Crystal & Symmetry & Functional & Remark & Highest-frequency Γ mode without LO–TO splitting [1/cm] & lab value \\
\hline
orthorhombic sodium borohydride & - & r²SCAN & without LO-TO splitting & 2469 & NaBH4 (crystalline NaBH4, Fm-3m): highest zone-centre phonon = 2330 cm⁻¹ (powder, Raman spectroscopy) \\
NbVMo2 & P4/mmm & GGA-PBEsol & without LO-TO splitting & 284 & - \\